r2SCAN with spin–orbit coupling gives BaAgSb (P63/mmc) (remark: The undoped crystal's own electrons and holes change the coefficient by 10 μV/K or more up to 10¹⁸ per cm³ at 300 K, up to 10¹⁹ at 600 K and up to 10¹⁹ at 900 K, and the second set's often at heavier doping and lower temperature too. Those values hang on the gap, and on giving electrons and holes the same relaxation time. r2SCAN usually makes a gap too narrow. HSE06 gives these bands a gap of 0.33 eV) a undoped Seebeck coefficient (a, 300 K) of 74 μV/K, a undoped Seebeck coefficient (a, 600 K) of 17 μV/K, a undoped Seebeck coefficient (a, 900 K) of 14 μV/K and a undoped Seebeck coefficient (c, 900 K) of 30 μV/K.

DFT-r2SCAN predicts that NaCaAlF₆·H₂O (C2/c, No. 15) has an electron density of states mass of 0.56 m_e, an effective density of conduction states at 300 K of 1e+19 per cm³, a distance to the next conduction band of 1.58 eV, a hole mass of 12 m_e, a hole density of states mass of 11 m_e and an effective density of valence states at 300 K of 8.6e+20 per cm³.

r2SCAN+U predicts that NaCrHfO4 (Imma) has an energy above hull of 102 meV/atom, a density of 6.10 g/cm³ and a formation energy with spin-orbit coupling of -2.867 eV/atom.

r2SCAN+rVV10 gives F12 Sb2 Zn1 (P-1, No. 2) a highest phonon frequency of 724 cm-1, a highest longitudinal phonon frequency at gamma of 724 cm-1, a mean phonon frequency of 308 cm-1, a Debye temperature of the mean phonon frequency of 591 K, a widest phonon gap of 119 cm-1 and a zero point energy of 57.3 meV/atom.

DFT-r2SCAN gives La5 Ru1 (C2/m, No. 12) an elastic constant (C11) of 45.5 GPa, an elastic constant (C12) of 16.2 GPa, an elastic constant (C13) of 7.1 GPa, an elastic constant (C22) of 77.8 GPa, an elastic constant (C23) of 13.5 GPa and an elastic constant (C33) of 35.6 GPa.

DFT-r2SCAN predicts that Hf2 Pt9 Ta1 (P4/mmm, No. 123) has a mean interband ε2 from 800 to 2500 nm of 15.

r2SCAN with HSE06 band edges predicts that Ca-site Tm in Au2 Ca1 O4 (I4₁/a, No. 88) (in equilibrium with the phases into which the crystal would decompose) (remark: further charges may be stable) has a formation energy with Fermi level at valence band top (charge +1) of -1.09 eV.

DFT-r2SCAN predicts that Ir2 Mg3 Si1 (Fd-3m, No. 227) has a unscreened plasma energy of free electrons of 2.89 eV, a lowest plasmon of 19.39 eV, a sunlight absorbed by an opaque piece of 48 %, a daylight through a 10 nm film of 25 % and a mean interband ε2 from 800 to 2500 nm of 26.

r2SCAN+rVV10 predicts that Ag2 Ba1 Se2 (I4₁/amd, No. 141) has a mean Bader basin volume (Ag) of 26.2 Å³, a mean Bader basin volume (Ba) of 26.8 Å³ and a mean Bader basin volume (Se) of 32.4 Å³.

r2SCAN+rVV10 predicts that amorphous Al53Ba47 oxide (remark: a learned potential made the glass) has a mean Born charge (Al) of 2.48 e, a mean Born charge (Ba) of 2.60 e and a mean Born charge (O) of -2.00 e.

r2SCAN+rVV10 gives Pu1 Rb1 Se3 Sn1 (P2₁/m, No. 11) a nearest neighbours (Sn–Se) of 2.64 Å, a nearest neighbours (Pu–Se) of 2.88 Å and a nearest neighbours (Rb–Se) of 3.43 Å.

DFT-r2SCAN predicts that Mn3 N9 Sr8 (P2₁/c, No. 14) has a distance to the next valence band of its spin of 0.00 eV.

DFT (LDA) predicts that rutile GeO₂ (P4₂/mnm, No. 136) (+1% uniaxial strain along [001]) has a theoretical band gap of 1.29 eV. Experiment gives unstrained GeO2 (rutile, P42/mnm) a band gap of 4.68 eV (10 K, optical absorption).

DFT-r2SCAN predicts that H3 Li1 Rh1 (Pm-3m, No. 221) has a unscreened plasma energy of free electrons of 6.55 eV, a lowest plasmon of 3.91 eV, a width of clear window above plasmon of 0.00 eV, a plasmonic quality −ε1/ε2 at 633 nm of 0.93, a sunlight absorbed by an opaque piece of 31 % and a daylight through a 10 nm film of 56 %.

DFT-r2SCAN predicts that NiPdCuAl (F-43m) has an absorption of a small sphere in water (400 to 700 nm) of 24 μm²/μm³ and an absorption of a small sphere in water (700 to 1350 nm) of 6.0 μm²/μm³.

DFT-r2SCAN gives Ba2 Be1 O5 Sr2 (C2/m, No. 12) a density of 5.48 g/cm³, an energy above competing phases of 49 meV/atom and a cohesive energy of 5.43 eV/atom.